Calculated properties

With SCAN+rVV10, we obtain for ZrMoS2Te2 (P3m1, no. 156) an atomic volume of 23.8 Å³ per atom. Calculations on the CoRu3(0001) surface (P6_3/mmc, no. 194) (spin-unpolarized) with LDA yield a surface energy of 3.10 J/m^2. With r2SCAN, we obtain for C40 molybdenum disilicide (remark: without LO-TO splitting) a maximum zone-center phonon frequency (no LO-TO splitting) of 419 1/cm. Measurements on MoSi2 (I4/mmm) find a highest zone-centre phonon of 440 cm⁻¹ (Raman scattering). With r²SCAN+rVV10, we obtain for Fm-3m MgS (100)/Pnma SrSnO3 (010) a work of separation of 0.948 J/m^2, a shortest interatomic distance across the interface of 2.05 Å and an interface dipole (ID) of -0.0994 eV.